First-principles data

compound & symmetry & system & theory & result & experiment \\
\hline
LiUI$_4$ & C2/m & - & r2SCAN+rVV10 & total magnetic moment per atom 0.00 μ_B/atom & - \\
Cs$_4$SrH$_6$ & R$\bar{3}$c & - & r2SCAN+rVV10 & hole effective mass in the ab plane 2.5 mₑ; effective mass of holes in the c direction 1.1 mₑ & - \\
LaO2 & P-1 & - & DFT-r2SCAN & elastic modulus c$_{11}$ 156 GPa; elastic modulus c$_{12}$ 73.8 GPa; elastic modulus c$_{13}$ 69.6 GPa; elastic modulus c$_{22}$ 180 GPa; elastic modulus c$_{23}$ 84.9 GPa; elastic modulus c$_{33}$ 170 GPa & - \\
IrSbP & P2$_1$/c & -0.8% (001) biaxial strain & DFT-HSE06 & cell volume per atom 18.1 A^3/atom & - \\
C14H10N2 & P21/c & at 0.5 GPa & r2SCAN+D3(BJ) & a-axis lattice constant 10.47 angstrom; b-axis lattice constant 5.473 angstrom; c lattice constant 7.949 angstrom; density 1.521 g/cm³; mean nearest-neighbour (NN) spacing 1.141 angstrom; min. C–1NN distance 1.079 angstrom & C14H10N2 (P21/c): a = 10.756, b = 5.601, c = 8.329 Å (single crystal, 296 K, single-crystal X-ray diffraction, on the paper's own axes) \\
Ni$_2$AgSb & P4/mmm & - & DFT-HSE06 & calculated VBM–CBM gap 0.00 eV & - \\
cesium cadmium nitrite (CsCd(NO$_2$)$_3$) & R3 & - & DFT-r2SCAN & elastic modulus c$_{15}$ -0.5 GPa & - \\
Lu$_5$Sn$_3$O & I4/mcm & - & DFT-r2SCAN & total magnetic moment per atom 0.12 μ_B/atom & - \\
Pm-3m SrHg(110) on I41md NbP(001) & - & - & r2SCAN+rVV10 & shortest film–substrate distance 2.90 angstrom & - \\
Cu$_2$GaAlS$_4$ & I$\bar{4}$ & conduction electrons & r2SCAN with spin–orbit coupling & Seebeck coefficient at 300 K and a carrier concentration of 1e+18 cm⁻³ -305 μV K⁻¹; Seebeck coefficient at 300 K and a carrier concentration of 1e+19 cm⁻³ -130 μV K⁻¹; Seebeck coefficient at 300 K and a carrier concentration of 1e+20 cm⁻³ -36 μV K⁻¹ & - \\
VRh2Pt3 & Fddd & - & DFT-r2SCAN & magnetic Curie temperature 177 K; magnetic ordering temperature in the mean-field approximation 196 K; θ$_{CW}$ 196 K; energy width of the spin-wave spectrum 120 meV & - \\
YPdIn4 & Cmcm & - & DFT-r2SCAN & plasma frequency 4.07 eV; rms band velocity at the Fermi level 7.54 ×10⁵ m/s; ρλ 23.8 ×10⁻¹⁶ Ω m²; minimum unscreened plasma frequency 3.14 eV; ω$_p$,max 5.06 eV; best-axis ρλ 16.0 ×10⁻¹⁶ Ω m² & - \\
ordered InSe$_{0.25}$S$_{0.75}$ & Pmn2$_1$ & - & r2SCAN+rVV10 & calculated smallest direct band-gap energy E$_g$,dir 1.27 eV & - \\
Cu2ZnSiSe3S & Cm & - & DFT-r2SCAN & K/μ 2.29; compressional wave velocity 4.88 km/s; v$_t$ 2.57 km/s; v$_m$ 2.87 km/s; characteristic Debye temperature Θ 313 K; minimum lattice contribution to the thermal conductivity 0.75 W m-1 K-1 & - \\
InAs3O9 & Cc & electrons & HSE06 with spin–orbit coupling & Seebeck coefficient at 900 K and a carrier concentration of 1e+18 cm⁻³ -539 μV K⁻¹; Seebeck coefficient at 900 K and a carrier concentration of 1e+19 cm⁻³ -342 μV K⁻¹; Seebeck coefficient at 900 K and a carrier concentration of 1e+20 cm⁻³ -160 μV K⁻¹ & - \\
BaCu$_2$GeS$_4$ & I$\bar{4}$2m & - & r2SCAN shifted to the HSE06 gap & calculated onset–gap separation (E$_{onset}$ − E$_{gap}$) 0.72 eV; threshold energy for direct absorption of 10 per micrometer 3.00 eV; direct contribution to the absorption coefficient at 589 nm 0.0062 per μm; η$_{max}$ of an ideal 0.5 μm thick solar cell (direct transitions only) 7.2 % & - \\